Calculated properties

Task: estimate the r2SCAN+SOC result for monoclinic Sr$_{2}$ZnAsN (space group P2$_{1}$/m).
Answer: VB spin splitting 0.00 meV, k-linear spin-splitting coefficient of the valence band 0.00 eV Å, conduction-band spin splitting Δ$_{c}$ 0.00 meV and spin-splitting coefficient α for conduction electrons 0.00 eV Å

In experiments on CdSnP2 (I-42d), the band gap is 1.17 eV (chalcopyrite, direct, lowest interband transition A).
Task: estimate the HSE result for chalcopyrite CdSnP2 (space group I-42d).
Answer: calculated bandgap 1.18 eV

Q: What does r²SCAN give for orthorhombic Hf$_{2}$Rh$_{5}$P (space group Pbam)?
A: The Drude plasma frequency is 0.77 eV, the Fermi velocity v$_{F}$ (rms) is 2.49 ×10⁵ m/s, the ρ·λ is 250 ×10⁻¹⁶ Ω m², the lowest free-carrier plasma energy is 0.61 eV, the ω$_{p}$,max is 0.90 eV and the ρλ along the most favorable axis is 194 ×10⁻¹⁶ Ω m².

Q: What does r2SCAN+rVV10 give for amorphous Ag14Te86 (remark: a learned potential made the glass)?
A: The mass density ρ$_{m}$ is 6.333 g/cm³, the E is 25.252 GPa, the average coordination number Z is 3.153, the mean nearest-neighbour bond distance is 2.884 Å and the energy of formation is 0.088 eV/atom.

Q: What does RPA@r2SCAN give for tetragonal SrHgIn$_{2}$Ge (space group I4mm)?
A: The enthalpy of formation is -0.29 eV/atom.

Task: estimate the r2SCAN+rVV10 result for monoclinic TiSeS (space group P2$_{1}$/m).
Answer: DOS at E$_{F}$ 0.080 per eV per atom

Q: What does r²SCAN give for orthorhombic Ir$_{2}$In$_{2}$Ga (space group Ibam)?
A: The ⟨ε$_{2}$^inter⟩ (800–2500 nm) is 28.

Task: estimate the r²SCAN result for monoclinic BaMg$_{2}$Si$_{2}$O$_{7}$ (space group C2/c).
Answer: highest infrared-active longitudinal optical mode frequency 1059 cm⁻¹

In the lab, GdRh3C (Pm-3m) shows a saturation moment per atom of 1.402 μB (cubic perovskite, powder, in a saturating field, SQUID magnetometry).
Q: What does GGA-PBEsol give for GdRh3C (space group Pm-3m)?
A: The net spin moment is 1.40 μ_B/atom.

Task: estimate the r2SCAN+rVV10 with HSE06 band edges result for a Mg substitutional on Al in tetragonal GaAlSb$_{2}$ (space group I$\bar{4}$2d) (at the defect's most favorable μ limit).
Answer: ΔH$_{f}$ (E$_{F}$ = E$_{VBM}$ + E$_{g}$/2) 0.18 eV

Q: What does r²SCAN give for the (001) surface of Cr3GaN (space group P-4m2) (ending in Cr over N and, on the other side, ending in CrGa over Cr)?
A: The averaged surface energy E$_{surf}$ is 1.56 J m-2 and the mean tensile surface stress averaged over in-plane directions is 2.4 N/m.

Q: What does r²SCAN give for monoclinic RhZn$_{13}$ (space group C2/m)?
A: The ⟨q$_{Bader}$⟩(Rh) is -0.92 e and the ⟨q$_{Bader}$⟩(Zn) is 0.07 e.

Task: estimate the r²SCAN result for tetragonal SrBe$_{2}$N$_{2}$ (space group I4/mcm).
Answer: calculated direct band gap 2.46 eV

Task: estimate the r2SCAN+rVV10 with HSE06 band edges result for C2/c BiO2(100) on P63/mmc WSe2(0001).
Answer: VBM of BiO$_{2}$ relative to WSe$_{2}$ -1.10 eV and CBM of BiO$_{2}$ relative to WSe$_{2}$ -0.205 eV

Task: estimate the r2SCAN+rVV10 with HSE06 band edges result for an Y substitutional on Th in monoclinic Rb$_{2}$SrThS$_{4}$ (space group P2/m) (at the defect's most favorable μ limit).
Answer: formation energy E$_{f}$ of the defect with charge +1 for a Fermi level at the top of the valence band 0.69 eV, formation energy E$_{f}$ of the defect with charge 0 for a Fermi level at the top of the valence band 0.88 eV and formation energy E$_{f}$ of the defect with charge -1 for a Fermi level at the top of the valence band 1.75 eV

Task: estimate the r2SCAN+rVV10 result for tetragonal VNi$_{3}$(112) on top of tetragonal KN$_{3}$(101) (remark: this method failed a lab check: work of separation).
Answer: work of separation per unit area 1.05 J m-2